DFT results

r2SCAN+U and HSE06 run on 12R-Ba4CeMn3O12 finished: electronic part of the relative permittivity (ε_el) = 5.00, lattice contribution to the static dielectric constant = 18.3, optical refractive index = 2.24, birefringence = 0.201, sub-bandgap reflectance = 0.146, clamped-ion polarisability = 38.3 Å³ per formula unit
r2SCAN run on NaBa3BiO6 [R-3c, rhombohedral] finished: electronic part of the relative permittivity (ε_el) = 3.96, lattice contribution to the static dielectric constant = 11.2, optical refractive index = 1.99, birefringence = 0.039, sub-bandgap reflectance = 0.109, clamped-ion polarisability = 22.6 Å³ per formula unit
r2SCAN+rVV10 and HSE06 run on Ba5Fe4S11 [Pmn2_1, orthorhombic] finished: electronic part of the relative permittivity (ε_el) = 5.60, lattice contribution to the static dielectric constant = 7.26, optical refractive index = 2.37, birefringence = 0.075, sub-bandgap reflectance = 0.165, clamped-ion polarisability = 74.2 Å³ per formula unit
HSE06 run on Y3MnAlS7 [P6_3, hexagonal] finished: electronic part of the relative permittivity (ε_el) = 6.24, optical refractive index = 2.50, birefringence = 0.036, sub-bandgap reflectance = 0.183, clamped-ion polarisability = 37.9 Å³ per formula unit
HSE06 run on Na3AlP2 [Ibam, orthorhombic] finished: electronic part of the relative permittivity (ε_el) = 5.64, optical refractive index = 2.38, birefringence = 0.198, sub-bandgap reflectance = 0.166, clamped-ion polarisability = 19.4 Å³ per formula unit
r2SCAN+U and HSE06 run on epsilon-Fe2O3 finished: electronic part of the relative permittivity (ε_el) = 5.60, lattice contribution to the static dielectric constant = 15.3, optical refractive index = 2.37, birefringence = 0.027, sub-bandgap reflectance = 0.165, clamped-ion polarisability = 7.72 Å³ per formula unit [measured: Fe2O3 (R-3c): electronic permittivity 6.7 (single crystal, along c, infrared reflectivity), refractive index 3.01 (at 589 nm, 298 K); Fe2O3 (hematite, R-3c): size of the birefringence 0.28 (at 589 nm, approximate)]
r2SCAN and HSE06 run on Eu2SiO3Cl2 [I4/m] finished: electronic part of the relative permittivity (ε_el) = 3.15, lattice contribution to the static dielectric constant = 6.13, optical refractive index = 1.78, birefringence = 0.041, sub-bandgap reflectance = 0.078, clamped-ion polarisability = 14.7 Å³ per formula unit
HSE06 run on Ag5(PO4)Te [P4/nmm] finished: electronic part of the relative permittivity (ε_el) = 5.89, optical refractive index = 2.43, birefringence = 0.195, sub-bandgap reflectance = 0.173, clamped-ion polarisability = 26.7 Å³ per formula unit
HSE06 run on K3Na2LiTeO6 [Cc, monoclinic] finished: electronic part of the relative permittivity (ε_el) = 2.70, optical refractive index = 1.64, birefringence = 0.028, sub-bandgap reflectance = 0.059, clamped-ion polarisability = 16.0 Å³ per formula unit
r2SCAN run on TlPd3O4 [Fm-3m] finished: electronic part of the relative permittivity (ε_el) = 10.7, lattice contribution to the static dielectric constant = 17.7, optical refractive index = 3.27, birefringence = 0.000, sub-bandgap reflectance = 0.283, clamped-ion polarisability = 20.3 Å³ per formula unit
HSE06 run on Nd3CuSiS7 [P6_3, hexagonal] finished: electronic part of the relative permittivity (ε_el) = 6.39, optical refractive index = 2.53, birefringence = 0.058, sub-bandgap reflectance = 0.188, clamped-ion polarisability = 39.9 Å³ per formula unit
r2SCAN run on Ag4Bi2O5 [Pnna, orthorhombic] finished: electronic part of the relative permittivity (ε_el) = 6.41, lattice contribution to the static dielectric constant = 8.69, optical refractive index = 2.53, birefringence = 0.091, sub-bandgap reflectance = 0.188, clamped-ion polarisability = 27.9 Å³ per formula unit